How well do first-principles methods describe InS (Pnnm)?

### Entropy at 300 K
| source | value | notes |
|---|---|---|
| DFT-r2SCAN | 69.32 J/(K mol InS) | calculated |
| PET-OMAD-S (machine-learned potential) | 71.32 J/(K mol InS) | calculated |
| expt. | 67 J/(mol K) | standard entropy, 298.15 K |
| expt. | 16.5 cal/(mol K) | standard entropy, 298 K |

### Volume
| source | value | notes |
|---|---|---|
| SCAN+rVV10 | 24.07 Å³/atom | calculated |
| PET-OMat-S (machine-learned potential) | 26.84 Å³/atom | calculated |
| PET-MAD-S 1.6+D3(BJ) (machine-learned potential) | 23.86 Å³/atom | calculated |
| DFT-r2SCAN | 24.85 Å³/atom | calculated |
| PET-OMAD-S (machine-learned potential) | 23.07 Å³/atom | calculated |
| PET-MAD-S 1.6 (machine-learned potential) | 24.74 Å³/atom | calculated |
| vdW-DF2 | 28.17 Å³/atom | calculated |
| DFT-PBEsol | 23.08 Å³/atom | calculated |
| the RPA on the volume (on PBEsol's orbitals) | 23.45 Å³/atom | calculated |
| DFT-HSE06 | 25.53 Å³/atom | calculated |
| r²SCAN+rVV10 | 23.65 Å³/atom | calculated |
| DFT-PBE | 26.07 Å³/atom | calculated |
| r²SCAN+D4 | 24.06 Å³/atom | calculated |
| MACE-MPA-0 (machine-learned potential) | 24.92 Å³/atom | calculated |
| expt. | 23.29 Å³/atom | diffraction |

### Density
| source | value | notes |
|---|---|---|
| DFT-r2SCAN | 4.908 g/cm³ | calculated |
| DFT-HSE06 | 4.77 g/cm³ | calculated |
| DFT-PBE | 4.671 g/cm³ | calculated |
| expt. | 5.18 g/cm³ | - |
| expt. | 5.2 g/cm³ | orthorhombic, 298 K |